Computed values

HSE gives As<sub>3</sub>Co<sub>10</sub>Mg<sub>2</sub>P in C2 (remark: doubtful: it relaxed to a cell whose proportions differ from the given one's by over 8%) a calculated band gap E<sub>g</sub> of 0.00 eV.
r²SCAN predicts that Ba2NH in R3m has a volume per atom of 23.6 A^3/atom. In experiments on Ba2NH (R-3m), the volume is 23.97 Å³/atom (293 K, diffraction).
r2SCAN+rVV10 predicts that Ba<sub>2</sub>PSbZn in P2<sub>1</sub>/m has a lattice vibrational free energy at 50 K of 22 meV per atom, a lattice vibrational free energy at 100 K of 15 meV per atom, a lattice vibrational free energy at 200 K of -13 meV per atom, a lattice vibrational free energy at 298 K of -52 meV per atom, a lattice vibrational free energy at 600 K of -216 meV per atom and a lattice vibrational free energy at 1000 K of -493 meV per atom.
HSE predicts that Fe<sub>4</sub>MgO<sub>16</sub>P<sub>4</sub> in P-1 has a largest absolute integrated magnetization in any Fe atomic sphere of 3.89 Bohr magnetons and a largest absolute integrated magnetization in any O atomic sphere of 0.12 Bohr magnetons.
r2SCAN+rVV10 predicts that the NbAs(103)/WC(10-10) interface has an ideal work of separation (W<sub>sep</sub>) of 2.43 J/m^2, a minimum distance across the interface d<sub>min</sub> of 1.91 Å and a work function of NbAs minus that of WC of -0.554 eV.
r²SCAN gives GeMg<sub>5</sub>Rh<sub>6</sub> in Immm an interband part of Im ε(ω) at a photon energy of 0.5 eV of 61, an interband part of Im ε(ω) at a photon energy of 0.75 eV of 34, an interband part of Im ε(ω) at a photon energy of 1 eV of 20, an interband part of Im ε(ω) at a photon energy of 1.25 eV of 13, an interband part of Im ε(ω) at a photon energy of 1.5 eV of 13 and an interband part of Im ε(ω) at a photon energy of 2 eV of 15.
r²SCAN gives B<sub>4</sub>FeNb in Pbam a magnetic moment per atom of 0.00 μB/atom.
vdW-DF3-opt1 predicts that C<sub>2</sub>WZr in R-3m has an electronic density of states near the Fermi level (within about 0.2 eV) of 0.290 states/eV per atom and a Fermi-surface average of v<sub>F</sub> of 5.889 10⁵ m/s.
HSE gives NbP<sub>2</sub>Sb<sub>2</sub>Ti<sub>3</sub> in P3m1 a volume per atom of 17.8 A^3/atom.
r²SCAN predicts that Ag<sub>4</sub>SeTe<sub>2</sub> in C2/m has an average Bader volume of Ag of 20.2 Å3, an average Bader volume of Te of 31.3 Å3 and an average Bader volume of Se of 25.9 Å3.
r²SCAN gives PtZn<sub>2</sub> in Cmcm an interband part of Im ε(ω) at a photon energy of 3 eV of 12 and an interband part of Im ε(ω) at a photon energy of 5 eV of 7.8.
r²SCAN predicts that CoNiRhTi in Pmmm has a C44 of 135 GPa, a C55 of 158 GPa and a C66 of 126 GPa.
r2SCAN+rVV10 predicts that NpPu<sub>2</sub>Rb<sub>3</sub>S<sub>6</sub> in C2/m has an E<sub>hull</sub> of 0.0 meV per atom, a cohesive energy of 4.72 eV/atom, a ρ<sub>calc</sub> of 5.71 g cm⁻³ and an energy of formation including the spin-orbit interaction of -1.921 eV/atom.
HSE gives Al<sub>5</sub>Ga<sub>2</sub>InN<sub>8</sub> in Pm (remark: doubtful: it includes the strain energy of another functional's geometry) a mixing enthalpy with respect to Pmn21 GaAl<sub>3</sub>N<sub>4</sub> and Pmn21 GaIn<sub>3</sub>N<sub>4</sub> of 24.19 meV per atom.
r2SCAN+U gives Fe<sub>22</sub>O<sub>40</sub>Zn<sub>7</sub> in P1 a bulk elastic modulus of 179 GPa.
MACE-MPA-0 (machine-learned potential) predicts that GaPt<sub>2</sub>Sc<sub>2</sub> in Immm has a volume per atom of 18.6 A^3/atom.